Calculations on strontium astatide (SrAt₂) [P3̄m1] with MVS yield a mean electron mass of 0.66 electron masses. Calculations on a (021)-oriented CsUVO₆ surface [P2₁/c] (O (out of CsUV₂O₉) termination above CsUV₂O₈ (out of CsUV₂O₉) and O, from the bulk band edges) with DFT-HSE06 yield a surface electron affinity of 3.71 eV. Calculations on ordered HfAs₀.₅P₀.₅ [P6₃/mmc] with DFT-r2SCAN yield a resistivity at 300 K (a) of 22 μΩ cm and a resistivity at 300 K (c) of 36 μΩ cm. With r2SCAN+rVV10 shifted to the HSE06 gap, we obtain for Cs₂CuAuI₆ [I4/mmm] a refractive index at long wavelengths of 3.08, an electronic permittivity of 9.49, a birefringence at long wavelengths of 1.205, a birefringence at 589 nm of 0.929 and an onset of direct absorption at 1 per μm of 1.08 eV. Calculations on Rb₅CmO₄ [Pmmn] with r2SCAN+rVV10 yield a mean Bader charge (Rb) of 0.79 e, a mean Bader charge (Cm) of 1.82 e and a mean Bader charge (O) of -1.44 e. With DFT-r2SCAN, we obtain for Hf₃V₂Ge₃ [P6₃/mcm] a states at Fermi level with spin-orbit coupling of 0.38 per eV per atom. Calculations on a (001) film of Cr3Co (about 8 Å thick ({110} on the underlying cubic axes), with Ni for the outermost Co) with DFT-r2SCAN (remark: doubtful) yield a net moment of 0.84 μB per atom. Calculations on HfRhGa [P6̄2m] with DFT-r2SCAN yield a field gradient Vzz (Hf) of -7.64 ×10²¹ V/m², a field gradient's asymmetry (Hf) of 0.79, a quadrupole coupling size (Hf) of 623 MHz, a highest NQR line (Hf) of 125 MHz, a field gradient Vzz (Ga) of 5.59 ×10²¹ V/m² and a field gradient's asymmetry (Ga) of 0.09. With r2SCAN + spin-orbit coupling, we obtain for hole transport in ordered Hf₀.₈₇₅Zr₀.₁₂₅O₂ [I4̄m2] a Seebeck coefficient at 900 K (doping 1e+18 per cm³) of 901 μV/K, a Seebeck coefficient at 900 K (doping 1e+19 per cm³) of 703 μV/K, a Seebeck coefficient at 900 K (doping 1e+20 per cm³) of 505 μV/K and a Seebeck coefficient at 900 K (doping 1e+21 per cm³) of 307 μV/K. With DFT-r2SCAN, we obtain for Zr₂Sb [P6̄2m] a mean Bader basin volume (Zr) of 18.6 Å³ and a mean Bader basin volume (Sb) of 31.2 Å³. Calculations on Ti2Pb2C [R-3m] with DFT-r2SCAN yield a largest atomic moment of 0.05 μB, a magnetisation of 0.04 T and a size of the spin polarisation at Fermi level of 23 %. With DFT-HSE06, we obtain for FeGaAl [I4mm] (at 6 GPa) a calculated smallest direct gap of 1.538 eV. Calculations on zincblende mercuric selenide [F4̄3m] with vdW-DF-cx yield an isotropic shear modulus of 12.0 GPa, an isotropic Young's modulus of 33.3 GPa, an isotropic Poisson's ratio of 0.387, an elastic constant C11 of 57.2 GPa, an elastic constant C12 of 45.3 GPa and an elastic constant C13 of 45.3 GPa. Experiment gives it a shear modulus of 14.8 GPa (isotropic average of measured elastic constants), a Poisson's ratio of 0.361 (isotropic average of measured elastic constants), a C11 of 61 GPa (300 K) and a C12 of 43.07 GPa (300 K, 10 MHz ultrasonic pulse-echo). With r2SCAN + spin-orbit coupling, we obtain for free carriers (electrons) in ordered Hf₀.₅Ti₀.₅S₂ [P2/m] (remark: The undoped crystal's own electrons and holes change the coefficient by 10 μV/K or more up to 10¹⁹ per cm³ at 600 K and up to 10²⁰ at 900 K, and the second set's often at heavier doping and lower temperature too. Those values, of which some even have their sign reversed, hang on the gap, and on giving electrons and holes the same relaxation time. r2SCAN usually makes a gap too narrow. HSE06 gives these bands a gap of 1.08 eV) a Seebeck coefficient at 600 K (doping 1e+18 per cm³) of -190 μV/K, a Seebeck coefficient at 600 K (doping 1e+19 per cm³) of -477 μV/K, a Seebeck coefficient at 600 K (doping 1e+20 per cm³) of -304 μV/K and a Seebeck coefficient at 600 K (doping 1e+21 per cm³) of -144 μV/K. Calculations on a Se vacancy (V_{Se}) in ordered ZnSe₀.₂₅S₀.₇₅ [P4̄3m] (in the growth limit that most favours this defect) with r2SCAN with HSE06 band edges yield a formation energy with Fermi level at valence band top (charge +2) of -0.81 eV, a formation energy with Fermi level at valence band top (charge +1) of 1.03 eV, a formation energy with Fermi level at valence band top (charge 0) of 2.19 eV, a formation energy with Fermi level at valence band top (charge -1) of 4.88 eV and a formation energy with Fermi level at valence band top (charge -2) of 7.60 eV. With HSE06 + spin-orbit coupling, we obtain for free carriers (electrons) in Ba₃MgGe₂ [Ibam] a Seebeck coefficient at 900 K (doping 1e+18 per cm³) of -159 μV/K, a Seebeck coefficient at 900 K (doping 1e+19 per cm³) of -265 μV/K, a Seebeck coefficient at 900 K (doping 1e+20 per cm³) of -219 μV/K and a Seebeck coefficient at 900 K (doping 1e+21 per cm³) of -115 μV/K. With r2SCAN+rVV10, we obtain for KRaVS₄ [P2₁/m] a mean electron mass of 2.20 electron masses. With CHGNet 0.3.0 (machine-learned potential), we obtain for FeNi₂Te₄ [C2/m] (+2% equibiaxial strain in (001)) a volume of 20.5 Å³ per atom. With DFT-r2SCAN, we obtain for ordered Ta₁.₅Nb₀.₅Ru [Cmmm] a shear modulus of 109 GPa and a Young's modulus of 285 GPa. With r2SCAN+rVV10, we obtain for C₃₀H₃₀O₆S₂ [C2] a distance to the next valence band of 0.01 eV. Calculations on Mg vacancy in MgHgZn2Se4 [I-42m] (in the growth that favours it most) with r2SCAN+rVV10 with HSE06 band edges (remark: further charges may be stable) yield a formation energy with Fermi level in mid gap of 1.29 eV. Calculations on ScPd4Ag [C2/m] with DFT-r2SCAN (remark: metallic, and in good metals electrons carry most of the heat) yield a bulk over shear modulus of 2.97, a longitudinal sound speed of 4.64 km/s, a transverse sound speed of 2.24 km/s, a mean sound speed of 2.52 km/s, a Debye temperature of 298 K and a minimum lattice thermal conductivity of 0.80 W/(m K). Calculations on NiFe(PO4)2 [P21/m] with r2SCAN+U yield a field gradient Vzz (Ni) of 1.63 ×10²¹ V/m², a field gradient's asymmetry (Ni) of 0.72, a quadrupole coupling size (Ni) of 6.37 MHz, a highest NQR line (Ni) of 3.45 MHz, a field gradient Vzz (Fe) of 5.91 ×10²¹ V/m² and a field gradient's asymmetry (Fe) of 0.66. Calculations on Sr₂GaGeN [P2₁/m] with DFT-r2SCAN yield a quadrupole coupling size (Ge) of 14.5 MHz, a highest NQR line (Ge) of 2.32 MHz, a field gradient Vzz (N) of -2.52 ×10²¹ V/m², a field gradient's asymmetry (N) of 0.66, a quadrupole coupling size (N) of 1.24 MHz and a highest NQR line (N) of 1.14 MHz. Calculations on Cs₄Ag₃CuF₁₂ [Im3̄m] with r2SCAN+U yield a volume of 16.9 Å³ per atom. Calculations on ordered AgAlSeTe₀.₅S₀.₅ [P1] with DFT-PBEsol yield a lowest optical phonon at the zone centre (negative if imaginary) of 22.75 cm⁻¹. Calculations on Li₂Cu₂IrO₆ [C2/m] with r2SCAN shifted to the HSE06 gap yield a calculated onset above band gap of 0.16 eV, an onset of direct absorption at 10 per μm of 1.82 eV, a direct absorption at 589 nm of 56 per μm and an efficiency of an ideal solar cell 0.5 μm thick by direct absorption of 24.3 %. Calculations on ordered NaAuSe₀.₅S₀.₅ [Amm2] with DFT-r2SCAN yield an energy above hull of 27 meV/atom, a cohesive energy of 3.15 eV/atom, a density of 6.29 g/cm³ and a formation energy with spin-orbit coupling of -0.723 eV/atom. Calculations on a (331)-oriented Hf₂NbAl surface [Fm3̄m] with DFT-r2SCAN yield a surface energy of 2.11 J/m². With HSE06 + spin-orbit coupling, we obtain for In6Se7 [P21/m] a undoped conductivity over relaxation time (300 K) of 0.0024 ×10¹⁸ per Ω m s, a undoped conductivity over relaxation time (600 K) of 0.13 ×10¹⁸ per Ω m s and a undoped conductivity over relaxation time (900 K) of 0.63 ×10¹⁸ per Ω m s. With DFT-r2SCAN, we obtain for Zr₅NbRu₆ [Immm] a shear modulus of 84.3 GPa, a Young's modulus of 222 GPa, a Poisson ratio of 0.32, a density of 9.39 g/cm³, a hydrostatic bulk modulus of 201 GPa and a universal anisotropy index of 0.29. Calculations on Ba2YBi2 [Ibam] with r2SCAN+rVV10 yield a sizes of spin moments (with spin-orbit coupling, Y) of 0.34 μB.